DFT results

OFR2 gives WNb2TaC4 (R-3m, No. 166) (R-3m-ordered, unlike-pair fraction 20%) an average DOS within approximately ±0.4 eV of the Fermi level of 0.384 states/eV per atom.
PBEsol+D3 predicts that cadmium selenide (I4/m, No. 87) (remark: without LO-TO splitting) has a highest Γ-point phonon frequency of 238 cm-1.
DFT (PBEsol) gives SnPb2S3 (Pmmn, No. 59) (biaxial ε_∥ = +1%, (001) plane) a cell volume per atom of 25.5 Å³/atom.
PBEsol+DMFT predicts that chromium ditelluride (C2/m, No. 12) has a theoretical bandgap of 0.00 eV.
r2SCAN+rVV10 gives ThAgKS3 (Cmcm, No. 63) a V_zz at the K nucleus of -0.089 ×10²¹ V/m², a potassium electric field gradient (EFG) asymmetry parameter of 0.70, a K NQCC (absolute value) of 0.129 MHz, a max. NQR freq. (K) of 0.070 MHz, a V_zz at the Ag nucleus of -4.26 ×10²¹ V/m² and a silver electric field gradient (EFG) asymmetry parameter of 0.01.
r2SCAN meta-GGA predicts that NbScB4 (Immm, No. 71) has an unscreened Drude plasma frequency ħω_p of 4.22 eV, a lowest bare plasma energy over all polarisations of 4.16 eV, a lowest plasmon energy of 21.96 eV, a LSPR quality factor −ε′/ε″ (λ = 633 nm) of 0.05, a solar absorptance α_s (opaque) of 43 % and a luminous transmittance of a 10 nm thick film of 25 %.
r2SCAN meta-GGA predicts that SnNi2Zr2 (P4_2/mnm, No. 136) has an axial strain ε_a (%) at a volume strain of 1% of 0.32 and a percentage change in lattice constant c for a volume change of 1% of 0.36.
r2SCAN meta-GGA gives MnAsSe (Pmn2_1, No. 31) an average partial charge on manganese by Bader partitioning of 1.03 e, an average partial charge on arsenic by Bader partitioning of -0.32 e and an average partial charge on selenium by Bader partitioning of -0.70 e.
r2SCAN shifted to the HSE06 gap predicts that Cs2ThAs2O8 (I4_1/amd, No. 141) has a lowest photon energy with direct absorption coefficient α_dir ≥ 1 μm⁻¹ of 5.96 eV, a theoretical absorption onset relative to the band gap of 0.59 eV, a lowest photon energy with direct absorption coefficient α_dir ≥ 10 μm⁻¹ of 6.96 eV, a direct-transition absorption coefficient α(589 nm) of 0.00 per μm and an ideal solar cell efficiency for a 0.5 μm thick absorber with direct absorption only of 0.0 %.
r2SCAN+rVV10 predicts that Cmcm Pd3Te2(010) on F-43m ZnS(100), fit 2 (remark: this method failed a lab check: work of separation) has a work per unit area to separate the interface into two free surfaces of 1.12 J m-2.
r2SCAN+SOC predicts that electrons in PdY2BaO5 (P4/mbm, No. 127) has a Seebeck coefficient S at T = 600 K and doping concentration 1e+18 cm⁻³ of -805 μV/K, a Seebeck coefficient S at T = 600 K and doping concentration 1e+19 cm⁻³ of -606 μV/K, a Seebeck coefficient S at T = 600 K and doping concentration 1e+20 cm⁻³ of -408 μV/K and a Seebeck coefficient S at T = 600 K and doping concentration 1e+21 cm⁻³ of -208 μV/K.
r2SCAN+U+rVV10 predicts that FeI2Br (Imm2, No. 44) has a V_zz at the Fe nucleus of 1.67 ×10²¹ V/m², an iron electric field gradient (EFG) asymmetry parameter of 0.24, a V_zz at the I nucleus of -37.3 ×10²¹ V/m², an iodine electric field gradient (EFG) asymmetry parameter of 0.16, an I NQCC (absolute value) of 620 MHz and a max. NQR freq. (I) of 185 MHz.
r2SCAN+rVV10 and r2SCAN gives potassium thioarsenite (P2_13, No. 198) (remark: signs depend on the cell's orientation) a piezoelectric coefficient d14 of 1.3 pC/N.
r2SCAN+U predicts that BaV3O8 (P21/m) has a mean on-site interatomic force constant (IFC) for Ba of 60 N/m, a mean on-site interatomic force constant (IFC) for V of 663 N/m and a mean on-site interatomic force constant (IFC) for O of 248 N/m.
r2SCAN+rVV10 gives europium(III) chloride (P2_1/m, No. 11) (temp. 300 K) a median mean free path (MFP) of heat-conducting phonons of 14 nm, a median group velocity of heat-carrying phonons of 2.0 km/s and a κ-weighted median phonon relaxation time of 6.4 ps.
r2SCAN+D3(BJ) gives NbSe2Br2 (P-1, No. 2) a wavenumber of the lowest-lying optical phonon at the Brillouin zone centre (negative if imaginary) of 60.94 cm-1.
PET-OMat-S (machine-learned potential) predicts that a neutral Ge vacancy (9-fold site) in Y2Ge3 (Immm) (25-atom cell, Y-rich) has an E_f of 0.05 eV.
HSE06 hybrid DFT gives a nickel-on-zirconium substitution (NiZr) in Zr3La4O12 (P1, No. 1) (site at 0.84 0.7 0.46, multiplicity 1, Wyckoff letter a) a (3-/2-) charge transition level above the VBM of 4.21 eV, a (3-/2-) charge transition level below the CBM of 1.27 eV, a (4-/3-) charge transition level above the VBM of 5.21 eV and a (4-/3-) charge transition level below the CBM of 0.26 eV.
PET-OMat-S (machine-learned potential) gives GaZn7Ba2 (P-4m2, No. 115) a Hill shear modulus of 13.42 GPa, a Hill-averaged Young's modulus of 36.11 GPa, a c11 of 61.09 GPa, a c12 of 25.83 GPa, a c13 of 33.50 GPa and a c33 of 43.53 GPa.
r2SCAN+DMFT at 600 K with a fixed double counting, paramagnetic gives Mn2Fe2AlB4 (Immm) (double counting: fixed, bands: r2scan, kelvin: 600) a charge gap of the paramagnetic DMFT solution of 0.0 eV, a maximum single-axis long-lived local moment of the paramagnetic phase from DMFT of 0.90 μB and a largest single-axis instantaneous local moment from dynamical mean-field theory of 1.88 μB.
r2SCAN meta-GGA gives PdLa2O2 (I4/mmm, No. 139) a strongest IR peak position of 309 cm-1, an integrated molar absorption coefficient of the strongest IR band of 3226 km/mol, a sum of IR intensities of 5448 km/mol and a highest polar longitudinal optical phonon frequency of 540 cm-1.
r2SCAN meta-GGA predicts that an Y/InGaP2(110) Schottky junction has an interface energy E_int of -3.72 J m-2.
r2SCAN+rVV10 predicts that antifluorite magnesium germanide has a modulus of elasticity in shear (isotropic) of 50.2 GPa, a Young's modulus (isotropic average) of 116 GPa, an isotropic Poisson's ratio of 0.158, a c11 of 126 GPa, a c12 of 22.3 GPa and a c13 of 22.3 GPa. When Mg2Ge (Fm-3m) is measured, the shear modulus is 46.8 GPa (Voigt average from measured stiffnesses), the C11 is 117.9 GPa and the C12 is 23 GPa (sound velocities).
HSE06+SOC gives electrons in CdI2-type silicon disulfide a Seebeck coefficient S at T = 900 K and doping concentration 1e+18 cm⁻³ of -702 μV/K, a Seebeck coefficient S at T = 900 K and doping concentration 1e+19 cm⁻³ of -503 μV/K, a Seebeck coefficient S at T = 900 K and doping concentration 1e+20 cm⁻³ of -306 μV/K and a Seebeck coefficient S at T = 900 K and doping concentration 1e+21 cm⁻³ of -118 μV/K.
LAK gives Na2ScBiSe2S2 (P2/m) (+0.5% biaxial strain in the (001) plane) an orientationally averaged effective hole mass (harmonic average) of 0.457 m_e and a median of the energy distribution of optical transitions of 4.879 eV.
r2SCAN+U shifted to the HSE06 gap gives RuMnLi3O6 (C2, No. 5) a lowest photon energy with direct absorption coefficient α_dir ≥ 1 μm⁻¹ of 3.09 eV, a theoretical absorption onset relative to the band gap of 0.50 eV, a lowest photon energy with direct absorption coefficient α_dir ≥ 10 μm⁻¹ of 3.18 eV, a direct-transition absorption coefficient α(589 nm) of 0.00 per μm and an ideal solar cell efficiency for a 0.5 μm thick absorber with direct absorption only of 3.0 %.
AM05 gives InTl2KF4 (Pm, No. 6) a cell volume per atom of 21.9 Å³/atom.
r2SCAN+SOC gives Sc2CoAgSn2 (P3m1) an orbital moment μ_L of Co for spins parallel to the a axis of 0.084 μB.
MACE-MPA-0 (machine-learned potential) predicts that SnInBa2As (P2_1/m, No. 11) has a cell volume per atom of 35.6 Å³/atom.
r2SCAN+rVV10 with HSE06 band edges gives CaZrO3(100) [Pnma] deposited on Ge(110) [Fd-3m], fit 3 a valence band step from the substrate to the film of -4.19 eV and a conduction band step from the substrate to the film of 0.774 eV.
r2SCAN+rVV10 gives KLiSbCl6 (P-31c) an electron density-of-states effective mass of 1.2 m_e, a conduction-band effective DOS at 300 K of 3.2e+19 cm⁻³, an energy difference from the first conduction band to the next with the same spin of 0.00 eV, a separation between the spin-up and spin-down conduction band minima of 3.72 eV, a hole effective mass of 25 m_e and a valence-band density-of-states effective mass of 12 m_e.
r2SCAN meta-GGA gives the (101) facet of PdSi3P4 (I-42m, No. 121) (terminated by half a plane of Pd over P, from the bulk band edges) a CBM depth below vacuum of 5.24 eV.